First-principles data

We ran r2SCANh on orthorhombic InBr2 (space group Pnna) and found that its calculated least direct gap is 3.23 eV, its calculated band gap with spin-orbit coupling is 3.22 eV, its density is 4.17 g/cm³ and its energy above competing phases is 16 meV/atom. In the lab, InBr2 (Pnna) shows a density of 4.22 g/cm³ (orthorhombic, 298 K).
When monoclinic NiGa2S4 (space group C2/m) ((001) plane strained biaxially by -3%) is calculated with rev-vdW-DF2, the calculated band gap is 0.00 eV. Experiment gives unstrained NiGa2S4 (trigonal layered, P-3m1) an optical gap of 1.5 eV (single crystal, reflectance with Kramers-Kronig analysis).
When orthorhombic YNiC2 (space group Amm2) is calculated with DFT-r2SCAN, the shear modulus is 104 GPa, the Young's modulus is 259 GPa, the Poisson ratio is 0.24, the density is 5.88 g/cm³, the hydrostatic bulk modulus is 157 GPa and the universal anisotropy index is 0.39.
When monoclinic La2YZrP4 (space group P2/m) is calculated with DFT-r2SCAN, the mean Bader basin volume (La) is 21.7 Å³, the mean Bader basin volume (Y) is 15.0 Å³, the mean Bader basin volume (Zr) is 14.7 Å³ and the mean Bader basin volume (P) is 29.3 Å³.
We ran r2SCAN+rVV10 on Ba3Bi2 (space group P-3m1) and found that its mean Bader charge (Ba) is 1.24 e and its mean Bader charge (Bi) is -1.86 e.
We ran r2SCAN+rVV10 on orthorhombic Rh2Se (space group Cmcm) and found that its energy of formation is -0.22 eV per atom.
When tetragonal Ra2ScO3Cl (space group P4/nmm) is calculated with DFT-r2SCAN, the mean electron mass is 0.69 electron masses.
When Hf4VCN4 (space group I4mm) is calculated with DFT-r2SCAN (remark: doubtful: the run may have ended in a false, metastable or unconverged electronic or spin state), the net moment is 0.00 μB per atom.